DFT results

- CuAl (Pmma): r2SCAN meta-GGA mean linear thermal expansivity at 300 K 14.85 10⁻⁶/K, Grüneisen constant γ at 300 K 2.000, Cp (300 K) 46.86 J/(mol K), S at 298.15 K 56.50 J/(mol K) [measured: CuAl (C2/m): linear thermal expansion coefficient = 11.9 10⁻⁶/K, heat capacity = 48.2 J/(mol K) (298 K)]
- Te5Se (P1): GGA-PBEsol mean linear thermal expansivity at 300 K 14.97 10⁻⁶/K, Grüneisen constant γ at 300 K 1.062, Cp (300 K) 148.98 J/(mol K), S at 298.15 K 286.14 J/(mol K)
- PbSe (P63/mmc): GGA-PBEsol mean linear thermal expansivity at 300 K 18.63 10⁻⁶/K, linear thermal expansion coefficient perpendicular to the c axis at 300 K 19.34 10⁻⁶/K, α_c at 300 K 17.21 10⁻⁶/K, Grüneisen constant γ at 300 K 2.013, Cp (300 K) 50.86 J/(mol K), S at 298.15 K 103.80 J/(mol K) [measured: PbSe (Fm-3m): linear thermal expansion coefficient = 19 10⁻⁶/K (298 K), linear thermal expansion coefficient = 19.4 10⁻⁶/K (295 K), heat capacity = 50.2 J/(mol K) (298.15 K, evaluated compilation), standard entropy = 102.5 J/(mol K) (298 K); PbSe (NaCl type, Fm-3m): linear thermal expansion coefficient = 20 10⁻⁶/K, Grüneisen parameter = 1.65]
- L12 Pd3Sn (Pm-3m): GGA-PBEsol mean linear thermal expansivity at 300 K 12.02 10⁻⁶/K, Grüneisen constant γ at 300 K 2.553, Cp (300 K) 98.76 J/(mol K), S at 298.15 K 151.20 J/(mol K) [measured: linear thermal expansion coefficient = 12.8 10⁻⁶/K (293 K)]
- MgBeSi2P4 (I-4): r2SCAN meta-GGA mean linear thermal expansivity at 300 K 4.009 10⁻⁶/K, Grüneisen constant γ at 300 K 0.607, Cp (300 K) 159.28 J/(mol K), S at 298.15 K 150.64 J/(mol K)
- RhSi2 (Fm-3m): PET-OMAD-S (machine-learned potential) mean linear thermal expansivity at 300 K 7.241 10⁻⁶/K, Grüneisen constant γ at 300 K 1.468, Cp (300 K) 66.42 J/(mol K), S at 298.15 K 74.10 J/(mol K)
- Sr2CdC3N6 (C2/m): r2SCAN meta-GGA mean linear thermal expansivity at 300 K 8.794 10⁻⁶/K, Grüneisen constant γ at 300 K 0.962, Cp (300 K) 211.1 J/(mol K), S at 298.15 K 258.8 J/(mol K)
- Pt4SeS3 (I-42m): r2SCAN meta-GGA mean linear thermal expansivity at 300 K 3.973 10⁻⁶/K, Grüneisen constant γ at 300 K 0.807, Cp (300 K) 177.36 J/(mol K), S at 298.15 K 238.24 J/(mol K)